r²SCAN predicts that A-type lanthana has a lattice constant a of 3.935 Å, a lattice constant c of 6.127 Å, a density of 6.584 g/cm³, a mean distance to the nearest neighbour of 2.438 Å and a mean distance from La to its 7 nearest neighbours of 2.533 Å. Experiment gives La2O3 (P-3m1) a = 3.937, c = 6.13 Å (hexagonal) and a density of 6500 kg/m³. HSE06 predicts that Ag3SO4F (P-43m) has a lattice constant a of 5.056 Å, a density of 5.637 g/cm³, a mean distance to the nearest neighbour of 1.941 Å, a shortest distance from O to its first shell of neighbours of 1.479 Å and a longest distance from O to its first shell of neighbours of 1.479 Å. HSE06 predicts that InN3ScY (P4/nmm, No. 129) has a lattice constant a of 3.328 Å, a lattice constant c of 13.94 Å, a density of 6.256 g/cm³, a mean distance to the nearest neighbour of 2.256 Å and a shortest distance between two atoms of 2.168 Å. r²SCAN gives AlIrMgZr (F-43m, No. 216) a lattice constant a of 6.420 Å, a density of 8.402 g/cm³ and a mean distance to the nearest neighbour of 2.780 Å. r²SCAN predicts that Ag on the Cu site (AgCu) (site 1 of 3) in Au3Cu5 (Cmmm, No. 65) (1 out of 20) has a lattice constant a of 7.385 Å, a lattice constant b of 7.791 Å, a lattice constant c of 3.895 Å, a mean distance from the doped site to its 12 nearest neighbours of 2.755 Å and a change in volume per atom of 1.269 %. r²SCAN gives CoF4Rb2 (I4/mmm, No. 139) (uniaxial strain ∥ [110]: +1%) a lattice constant a of 4.145 Å, a lattice constant c of 13.59 Å, a density of 4.351 g/cm³, a mean distance to the nearest neighbour of 2.256 Å, a shortest distance from Rb to its first shell of neighbours of 2.822 Å and a longest distance from Rb to its first shell of neighbours of 2.950 Å. In the lab, unstrained CoF4Rb2 (K2NiF4 type, I4/mmm) shows a = 4.135, c = 13.67 Å. HSE06+D3 gives Br3F (Cmc21) (at 4 GPa) a lattice constant a of 6.438 Å, a lattice constant b of 8.084 Å, a lattice constant c of 7.184 Å, a density of 4.596 g/cm³, a mean distance to the nearest neighbour of 2.114 Å and a shortest distance from F to its first shell of neighbours of 1.882 Å. r²SCAN predicts that Ge2Si3Sn (I-4m2, No. 119) has a lattice constant a of 4.019 Å, a lattice constant c of 17.15 Å, a density of 4.176 g/cm³, a mean distance to the nearest neighbour of 2.437 Å, a shortest distance from Sn to its first shell of neighbours of 2.588 Å and a longest distance from Sn to its first shell of neighbours of 2.588 Å. r²SCAN gives ordered Cs0.5Rb0.5C (Pnma, No. 62) a lattice constant a of 8.260 Å, a lattice constant b of 5.993 Å and a lattice constant c of 9.511 Å. HSE06+D3 gives BrH2I3Y2 (P3m1, No. 156) (ordering with P3m1 symmetry, 20% of pairs unlike) a lattice constant a of 3.937 Å, a lattice constant c of 15.46 Å, a density of 5.124 g/cm³ and a mean distance to the nearest neighbour of 2.664 Å. HSE06 gives As2CdLaLi (P3m1, No. 156) (+0.75% (0001) biaxial strain) a lattice constant a of 4.438 Å, a lattice constant c of 7.097 Å, a density of 5.599 g/cm³, a mean distance to the nearest neighbour of 2.768 Å, a shortest distance from Li to its first shell of neighbours of 2.711 Å and a longest distance from Li to its first shell of neighbours of 3.121 Å. r²SCAN predicts that Co3Ta4 (P6/mmm, No. 191) has a lattice constant a of 4.865 Å, a lattice constant c of 4.906 Å, a density of 14.87 g/cm³ and a mean distance to the nearest neighbour of 2.540 Å. OFR2 gives FeB-type hafnium monosilicide a lattice constant a of 6.840 Å, a lattice constant b of 3.767 Å and a lattice constant c of 5.206 Å. In experiments on it, a = 6.889, b = 3.772, c = 5.223 Å (diffraction, on the paper's own axes). r²SCAN gives Zr on the Ta site (ZrTa) in RuTa3 (Pm-3n, No. 223) (1 out of 24) a lattice constant a of 5.144 Å, a mean distance from the doped site to its 14 nearest neighbours of 3.013 Å and a change in volume per atom of 0.577 %. r2SCAN+D3(BJ) gives Mo3SSe7V (Pm, No. 6) a lattice constant a of 5.698 Å, a lattice constant b of 3.287 Å, a lattice constant c of 12.79 Å, a density of 6.405 g/cm³, a mean distance to the nearest neighbour of 2.472 Å and a β of the conventional cell of 90.28 °. HSE06 gives O4SnW (Pnna, No. 52) (+2.25% (100) biaxial strain) a lattice constant a of 5.591 Å, a lattice constant b of 11.96 Å, a lattice constant c of 5.144 Å, a density of 7.075 g/cm³, a mean distance to the nearest neighbour of 1.888 Å and a shortest distance from Sn to its first shell of neighbours of 2.204 Å. As measured, O4SnW (Pnna) has a = 5.627, b = 11.649, c = 4.997 Å (diffraction, on the paper's own axes).